Simulation summary

1. GaBP2 (P3m1): DFT (PBEsol) atomic volume 16 Å^3/atom
2. wurtzite ZnS, ε_biax = +2% in the (0001) plane: PET-OMat-S+D3(BJ) (machine-learned potential) atomic volume 20 Å^3/atom [lab value: unstrained ZnS (P63mc): volume = 19.81 Å³/atom (diffraction)]
3. Ho2(BF4)3F3 (C2): HSE06 hybrid DFT atomic volume 13 Å^3/atom
4. hexagonal close-packed Zn, ε_biax = +4.5% in the (11-20) plane: r2SCAN meta-GGA atomic volume 16 Å^3/atom [lab value: unstrained Zn (P63/mmc): volume = 15.21 Å³/atom (diffraction)]
5. TlNbO4 (P2/c): r2SCAN meta-GGA atomic volume 13 Å^3/atom
6. Nb2MoB6 (R-3m): DFT (PBE) atomic volume 9 Å^3/atom
7. GaAlO3 (R3): DFT (PBEsol) atomic volume 10 Å^3/atom
8. Ga2AlP2Sb (Cm): PET-OMat-S+D3(BJ) (machine-learned potential) atomic volume 23 Å^3/atom
9. Cu, ε_biax = -0.75% in the (001) plane: ADP (force field) atomic volume 12 Å^3/atom [lab value: unstrained Cu (Fm-3m): volume = 11.60 Å³/atom (diffraction)]
10. rock-salt BaS (Fm-3m): DFT (PBEsol) atomic volume 32 Å^3/atom [lab value: volume = 32.58 Å³/atom (diffraction)]
11. L12 Pd3Sn (Pm-3m): rev-vdW-DF2 atomic volume 17 Å^3/atom [lab value: volume = 15.71 Å³/atom (diffraction)]
12. Pb (Fm-3m): rSCAN atomic volume 31 Å^3/atom [lab value: volume = 30.32 Å³/atom (diffraction)]